Simulation summary

a calculation of masses (PBEsol's bands fitted to HSE06's, with spin-orbit coupling) gives PbZnGeSe4 [I222, no. 23] (carriers: electrons) a minimum vertical separation between the two lowest conduction bands near the CBM (HSE06) of 0.70 eV and a HSE06 minimum same-k energy spacing from the lowest conduction band to the next near the conduction band minimum (up to 5 eV) of 0.7 eV.
r2SCAN+D3(BJ) predicts that a free-standing 2D crystal of ordered SnPtS3.5Se0.5 [Cm, no. 8] (1L) has a cleavage energy Ecl of 0.31 J m-2.
r2SCAN+rVV10 gives BaB2Se6 [Cmce] an εs of 13.2.
DFT (PBEsol) gives Mo2CSi [P-6m2] a resistivity ρ at 300 K of 20.8 μΩ·cm.
Measurements on unstrained GaN (2H, P63mc) find a band gap of 3.39 eV (300 K). DFT (PBEsol) gives wurtzite GaN [P63mc] (-3% biaxial strain in the (0001) plane, other dimensions held) a calculated minimum direct band gap of 2.141 eV.
r2SCAN+U predicts that K3Mn2Sc2F13 [I4/mmm, no. 139] has a density of 3.40 g/cc and an energy above the lowest-energy combination of other phases of 44 meV atom⁻¹.
DFT-LDA predicts that tetragonal PbTiO3 [P4mm] (at 15 GPa) has a calculated minimum direct band gap of 1.442 eV.
DFT (PBE) predicts that CrSn2 [C2/c] has a bulk modulus of 52 GPa.
VASP (PBE, rigid bands) predicts that Br|Si3|H at −2.5% strain with 22×10¹² electrons per cm² has a Stark shift of the band gap of 28 meV, a gate voltage Vg of 1.82 V and a capacitance-equivalent oxide thickness of 1.43 nm.
r2SCAN, for the best-conducting or the mean polarisation gives Li2MgGe3 [P2/m, no. 10] a lowest plasmon resonance energy (max-conductivity or avg. polarization) of 15.26 eV.
Experimentally, AlAs (F-43m) has a volume of 22.67 Å³/atom (diffraction). PET-MAD-S 1.6 (machine-learned potential) gives zinc-blende aluminium arsenide [F-43m, no. 216] a V/N of 22.9 Å³/atom.
DFT (r2SCAN) predicts that ordered Zn0.5Hg0.5S0.5Se0.5 [R3m, no. 160] has a calculated maximum gap around the Fermi energy of 0.725 eV and a calculated electronic gap between occupied and empty levels of 0.725 eV.
a search for other structures (LDA, from learned potentials' guesses) gives Na3TlGeO4 [P2_12_12_1, no. 19] an energy difference E(lowest other structure found) − E(crystal) of -52 meV atom⁻¹.
In experiments on ZnS (cubic, F-43m) at ambient pressure, the hole mobility is 0.001 m²/(V s) (298 K). In experiments on ZnS (zincblende, F-43m) at ambient pressure, the electron mobility is 165 cm²/(V s) (300 K, intrinsic). PBEsol on HSE06 bands + SOC gives zinc-blende ZnS [F-43m, no. 216] (at p = 7.5 GPa) a mean mobility of electrons over crystal directions at 300 K of 497.4 cm² V⁻¹ s⁻¹ and a μp at 300 K (isotropic average) of 63.50 cm² V⁻¹ s⁻¹.
DFT (r2SCAN) predicts that LuRh3C [Pm-3m, no. 221] has a magnetic moment of 0.00 Bohr magnetons per atom.
In the lab, Y2NiMnO6 (P21/c) shows an ordered moment of 3.12 μB (for Mn, 10 K, neutron powder diffraction) and a saturation moment per atom of 0.485 μB (polycrystal, magnetisation at 5 K and 5 T). DFT (r2SCAN) predicts that Y2NiMnO6 [P21/c] has a maximum magnetic moment on an individual atom of 2.60 μB and a μ_0M_s of 0.54 T.
r2SCAN+U predicts that NaTl2MnF6 [I4/mmm, no. 139] (remark: the magnetic order is undecided) has a magnetic moment of 0.40 Bohr magnetons per atom.
an optimally tuned hybrid with spin-orbit coupling predicts that ordered KSn0.5Ge0.5F3 [Pm, no. 6] has a calculated band-gap energy of 6.83 eV.
hybrid DFT (HSE06) predicts that CaIn2S4 (calcium indium sulfide) [R-3m, no. 166] has a magnetic moment of 0.00 Bohr magnetons per atom.
a fit to the RPA's screening (on r2SCAN's bands) gives LiAg2IBr2 [I-4m2] an inverse screening radius of 1.18 Å⁻¹.
PET-OMat-S (machine-learned potential) predicts that TaTi2C2N [P-3m1] has a lowest q = 0 optical phonon frequency ν_opt (minus sign if imaginary) of 137.1 1/cm.
hybrid DFT (HSE06) gives MgBeScF7 [R3, no. 146] a calculated minimum vertical gap between the valence and conduction bands of 9.37 eV, a density of 1.92 g/cc and an energy above the lowest-energy combination of other phases of 55 meV atom⁻¹.
Our DFT code (r2SCAN) predicts that GaAs with 10^20 beryllium dopant atoms per cubic centimetre, synthesized at 900 °C with the anion share set to 0.7 has a decimal logarithm of the hole number density per cubic centimetre of 20.00, an acceptor binding energy of 0.0202 eV, a log₁₀(solubility/cm⁻³) of 20.64 and a supersaturation in energy terms of -0.378 eV.
As measured, CrVO3 (phase not stated) has a Néel temperature of 163 K (approximate). r2SCAN+U fit to orders, Monte Carlo gives CrVO3 [R-3, no. 148] (transition: Néel) a T_N (fit to magnetic configurations) of 144 K.